PBE+D3(BJ) predicts that a nanosheet of InTe (two layers, parallel, Te over Te) has a binding energy of the two layers of 0.176 J/m².
r²SCAN+rVV10 predicts that RbYI3 in P63/m, hexagonal has a formation energy of -1.5 eV/atom.
GGA-PBEsol gives InGaAl2N4 in I-4, tetragonal a lowest optical phonon at the zone centre (negative if imaginary) of 175.2 cm⁻¹, a mean lattice thermal conductivity at 300 K of 58.76 W/(m K), a lattice thermal conductivity across the c axis at 300 K of 60.45 W/(m K), a lattice thermal conductivity along the c axis at 300 K of 55.37 W/(m K) and a mean lattice thermal conductivity at 300 K with a single isotope of each element of 60.00 W/(m K).
r²SCAN predicts that TaWMo2 in F-43m, cubic has a formation energy of -0.1 eV/atom.
PET-MAD-S 1.6 (machine-learned potential) predicts that HfTi2N3 in Immm has a bulk modulus of 237 GPa.
GGA-PBE predicts that Rb2KFeF6 in Fm-3m has a largest atomic moment of 3.93 μB, a magnetisation of 0.00 T and a lead of parallel spins over the best other order of -1 meV per magnetic atom.
r²SCAN+rVV10 predicts that NaLiTe in Pnma, orthorhombic has a formation energy of -1.2 eV/atom.
HSE gives LiMnPO4 in Pna21 a calculated band gap of 5.3 eV.
GGA-PBEsol predicts that Zr4CrN5 in Immm, orthorhombic has a lattice constant a of 3.169 Å, a lattice constant b of 4.510 Å, a lattice constant c of 15.73 Å, a density of 7.192 g/cm³, a mean distance to the nearest neighbour of 2.206 Å and a shortest distance between two atoms of 2.149 Å.
GGA-PBE predicts that HoLuPt in P-62m has a density of 12.27 g/cm³, an energy above competing phases of 43 meV/atom and a states at Fermi level of 1.03 per eV per atom.
SCAN predicts that SrPb3Te4 in Pm-3m has a mean electron effective mass of 0.14 m_e.
GGA-PBEsol gives BaPbF4 in P4/mmm a shear modulus (Hill average) of 24.67 GPa, a Young's modulus (Hill average) of 66.19 GPa, a highest zone-centre vibration of the computed cell of 326.6 cm⁻¹, an energy of mixing from PbF2 and BaF2 in the Fm-3m structure of 5.385 meV/atom, a Poisson's ratio (Hill average) of 0.341 and a longitudinal speed of sound in a polycrystal of 3.992 km/s.
DFT-LDA predicts that SnHfO4 in F-43m has a static dielectric constant of 4.
r²SCAN predicts that LaIrAlSi in Cmcm, orthorhombic has a density of 7.98 g/cm³, an energy above competing phases of 43 meV/atom, a cohesive energy of 5.78 eV/atom and a states at Fermi level of 0.60 per eV per atom.
LDA (VWN) gives AuCu3-type ScIn3 in Pm-3m (remark: doubtful) a mean Fermi velocity of 6.010 10⁵ m/s.
HSE gives Ca3SbI3 in Pm-3m, cubic a calculated least direct gap of 2.06 eV.
PET-MAD-S 1.6 (machine-learned potential) gives AlBN2 in R3m, rhombohedral a volume of 8 Å³/atom.
r²SCAN+D3(BJ) gives MoSSe in P3m1, trigonal a calculated band gap of 0.5 eV. As measured, MoSSe (P3m1) has an optical gap of 1.68 eV (film, 1 layer, photoluminescence).
GFN1-xTB (tight binding) predicts that cubic BAs in F-43m, cubic (at 7.5 GPa) has a calculated smallest direct gap of 3.634 eV. When BAs (zinc blende, F-43m) at ambient pressure is measured, the smallest direct gap is 4.12 eV (300 K, spectroscopic ellipsometry).
r²SCAN predicts that CmNiSi3 in I4mm, tetragonal has a density of 8.13 g/cm³, an energy above competing phases of 45 meV/atom, a cohesive energy of 5.08 eV/atom and a states at Fermi level of 0.23 per eV per atom.
r²SCAN predicts that LaYAl2O6 in I-42m, tetragonal (-3% uniaxial strain along [001]) has a calculated band gap of 4.3 eV.
rev-vdW-DF2 gives a nanosheet of Tl3As5O9 in P31m, trigonal (2 layers) a cleavage energy of 1.3 J/m2.
r²SCAN+rVV10 gives a neutral S vacancy (site 2 of 3) in MoSTe in Cm (27-atom cell, from the pure elements) a formation energy of 3.3 eV.
r²SCAN+rVV10 gives Ca4Sb3 in I-43d, cubic a net magnetic moment of 0.0 μB/atom.